First-principles data

crystal & symmetry & system & method & remark & result & experimental value \\
\hline
C15 HfV$_{2}$ & Fd$\bar{3}$m, cubic & - & PBEsol & - & shear modulus 4 GPa; Young's modulus 13 GPa & - \\
YPtSb & F$\bar{4}$3m, cubic & C atom occupying a Sb lattice site (CSb), under the most favorable growth conditions for the defect & r²SCAN with HSE06 band edges & - & formation energy with Fermi level in mid gap 4.55 eV & - \\
TiSnO4 & P-421m & - & HSE06 & - & calculated least direct gap 3.49 eV & - \\
Sc$_{11}$Nb$_{3}$O$_{24}$ & P1, triclinic & W atom occupying a Nb lattice site (WNb), Wyckoff position 1a (0.51, 0.32, 0.65) & r²SCAN with HSE06 band edges & further charges may be stable & zero phonon line (hole capture at charge 0) 3.55 eV; relaxation energy (hole capture at charge 0) 0.93 eV; mean phonon energy (hole capture at charge 0) 82 meV; lower bound on the Huang Rhys factor (hole capture at charge 0) 11.4; emission peak if radiative (hole capture at charge 0) 2.62 eV & - \\
Mg$_{6}$In$_{12}$Ga & R$\bar{3}$, rhombohedral & - & r2SCAN & - & density 5.76 g/cm³ & - \\
Ti$_{5}$Si$_{1.5}$Ga$_{1.5}$ & P6$_{3}$/mcm, hexagonal & random-alloy phase & r2SCAN & - & mean nearest neighbour distances (Ti–Si) 2.67 Å; mean nearest neighbour distances (Ti–Ga) 2.70 Å; mean nearest neighbour distances (Si–Si) 3.10 Å; mean nearest neighbour distances (Si–Ga) 3.07 Å; mean nearest neighbour distances (Ga–Ga) 3.05 Å & - \\
LiNbO3-type LiTaO$_{3}$ & - & - & r2SCAN & - & formation energy -2.9 eV/atom & formation enthalpy = -1416 kJ/mol, or -2.935 eV/atom (rhombohedral, powder, 298 K, oxide melt solution calorimetry with thermochemical cycle) \\
α-silver gallate & - & neodymium on the silver site, Δμ from equilibrium with the host's decomposition products & r²SCAN with HSE06 band edges & further charges may be stable & formation energy with Fermi level at valence band top (charge +2) 2.34 eV; formation energy with Fermi level at valence band top (charge +1) 4.18 eV; formation energy with Fermi level at valence band top (charge 0) 6.16 eV & - \\
Y$_{2}$IrZnC & P4/mmm, tetragonal & - & r2SCAN & - & electrons per atom (filled shells, Y 4d) 2.2; band centre from the Fermi level (filled shells, Y 4d) -2.68 eV; electrons per atom (filled shells, Ir 5d) 7.5; band centre from the Fermi level (filled shells, Ir 5d) -3.52 eV; electrons per atom (filled shells, Zn 3d) 10; band centre from the Fermi level (filled shells, Zn 3d) -7.48 eV & - \\
SrMgGe & Pnma & - & r²SCAN+SOC & The undoped crystal's own electrons and holes change the coefficient by 10 μV/K or more up to 10¹⁹ per cm³ at 600 K and up to 10²⁰ at 900 K, and the second set's often at heavier doping and lower temperature too. Those values, of which some even have their sign reversed, hang on the gap, and on giving electrons and holes the same relaxation time. r2SCAN usually makes a gap too narrow. HSE06 gives these bands a gap of 0.35 eV & undoped carriers of each sign (300 K) 5.3e+16 per cm³; undoped carriers of each sign (600 K) 3e+18 per cm³; undoped carriers of each sign (900 K) 1.9e+19 per cm³ & - \\
MnAl & P4/nmm, tetragonal & - & r2SCAN & - & volume 14 Å³/atom & - \\
KIrSe2 & R-3m & (11-20) surface, 11.6 Å film & HSE06 & - & surface ionization energy 4.0 eV & - \\
Mn$_{2}$CoSi & Pmmm, orthorhombic & - & r2SCAN & - & bulk modulus 131 GPa & - \\
Mg$_{3}$IrZn$_{2}$ & P2/m, monoclinic & - & r2SCAN & - & electrons per atom (filled shells, Ir 5d) 8.7; band centre from the Fermi level (filled shells, Ir 5d) -2.31 eV; electrons per atom (filled shells, Zn 3d) 10; band centre from the Fermi level (filled shells, Zn 3d) -7.67 eV & - \\
amorphous As$_{22}$Sb$_{39}$Te$_{39}$ & - & - & r²SCAN+rVV10 & a learned potential made the glass & density 5.791 g/cm³; Young's modulus 23.833 GPa; mean coordination 2.767; mean bond length 2.800 Å; formation energy 0.058 eV/atom & - \\
La$_{3}$Ag$_{3}$In$_{8}$ & Immm, orthorhombic & - & r2SCAN & metallic, and in good metals electrons carry most of the heat & bulk over shear modulus 1.87; longitudinal sound speed 3.75 km/s; transverse sound speed 2.09 km/s; mean sound speed 2.33 km/s; Debye temperature 237 K; minimum lattice thermal conductivity 0.52 W/(m K) & - \\